compound  space group  measured  method  Cp at 300 K (PBEsol) [J/(mol K)]
hexagonal LaMg4Cu intermetallic  P-62m  -  PBEsol, quasi-harmonic to first order, at constant pressure, with the electrons' part, if any  147.6
half-Heusler LiCdP  F-43m  -  PBEsol, quasi-harmonic to first order, at constant pressure, with the electrons' part, if any  69.3
zinc-blende GeSi  F-43m  -  PBEsol, quasi-harmonic to first order, at constant pressure  43.2
tetragonal strontium europium titanium oxide SrEuTi2O5  P4/mmm  -  PBEsol, quasi-harmonic to first order, at constant pressure  190.8
trigonal titanium molybdenum tin carbide Ti2Mo2SnC3  P3m1  -  PBEsol, quasi-harmonic to first order, at constant pressure  156.8
LiHg2Cd  Cmcm  -  PBEsol, quasi-harmonic to first order, at constant pressure  104.0
hexagonal La3MgBi5 intermetallic  P6_3/mcm  -  PBEsol, quasi-harmonic to first order, at constant pressure, with the electrons' part, if any  232.2
tetragonal ytterbium thallium germanide Yb2TlGe2  P4/mbm  -  PBEsol, quasi-harmonic to first order, at constant pressure, with the electrons' part, if any  129.5
cubic HoZn intermetallic  Pm-3m  -  PBEsol, quasi-harmonic to first order, at constant pressure  51.0
Zn7Nb2N8  F-43m  -  PBEsol, quasi-harmonic to first order, at constant pressure, with the electrons' part, if any  335
LuRh2In  Fm-3m  -  PBEsol, quasi-harmonic to first order, at constant pressure, with the electrons' part, if any  98.8
orthorhombic TbTl9 intermetallic  Cmmm  -  PBEsol, quasi-harmonic to first order, at constant pressure, with the electrons' part, if any  265
tetragonal holmium aluminum germanide Ho2AlGe2  P4/mbm  -  PBEsol, quasi-harmonic to first order, at constant pressure, with the electrons' part, if any  123.0
tetragonal calcium tungsten oxide (CaWO4)  I4_1/a  heat capacity 114.1 J/(mol K) (single crystal, 298.15 K, adiabatic calorimetry)  PBEsol, quasi-harmonic to first order, at constant pressure, with the electrons' part, if any  115.2
orthorhombic tantalum monoboride (TaB)  Pnma  TaB (CrB type, Cmcm): heat capacity 47.34 J/(mol K)  PBEsol, quasi-harmonic to first order, at constant pressure  37.8
Zr3Nb6Ge2C7  R-3m  -  PBEsol, quasi-harmonic to first order, at constant pressure, with the electrons' part, if any  356
tetragonal sodium barium bismuth oxide NaBa2BiO  P4/mmm  -  PBEsol, quasi-harmonic to first order, at constant pressure  124.5
orthorhombic NaPdIn4 intermetallic  Pmma  -  PBEsol, quasi-harmonic to first order, at constant pressure, with the electrons' part, if any  153.0
trigonal barium tantalum niobium oxide BaTaNbO6  P-3  -  PBEsol, quasi-harmonic to first order, at constant pressure, with the electrons' part, if any  173.7
tetragonal molybdenum beryllium boride MoBeB  I4_1md  -  PBEsol, quasi-harmonic to first order, at constant pressure  50.7
hexagonal zinc zirconium nitride ZnZrN2  P6_3/mmc  -  PBEsol, quasi-harmonic to first order, at constant pressure  78.0
Mo4Ni3Al5B4  Pmmm  -  PBEsol, quasi-harmonic to first order, at constant pressure, with the electrons' part, if any  331
otavite (CdCO3)  R-3c  heat capacity 82 J/(mol K) (298 K)  PBEsol, quasi-harmonic to first order, at constant pressure, with the electrons' part, if any  82.0
La2CdAl3  R-3m  -  PBEsol, quasi-harmonic to first order, at constant pressure, with the electrons' part, if any  147.0
cubic La4Pb3 intermetallic  I-43d  -  PBEsol, quasi-harmonic to first order, at constant pressure, with the electrons' part, if any  176.4
Au2HfAl  Fm-3m  -  PBEsol, quasi-harmonic to first order, at constant pressure  100.0
tetragonal thallium lead antimonide Tl2PbSb  P4/nmm  -  PBEsol, quasi-harmonic to first order, at constant pressure, with the electrons' part, if any  105.6
tetragonal thorium germanide Th2Ge  I4/mcm  -  PBEsol, quasi-harmonic to first order, at constant pressure  75.0
cubic calcium antimonide Ca4Sb3  I-43d  -  PBEsol, quasi-harmonic to first order, at constant pressure, with the electrons' part, if any  176.4
tetragonal B2 Ir5 Mg2 Si1  P4/mbm  -  PBEsol, quasi-harmonic to first order, at constant pressure, with the electrons' part, if any  218
rhombohedral Rh4Pt2Al7 intermetallic  R-3m  -  PBEsol, quasi-harmonic to first order, at constant pressure, with the electrons' part, if any  298
Tb2PbC  P63/mmc  -  PBEsol, quasi-harmonic to first order, at constant pressure, with the electrons' part, if any  94.0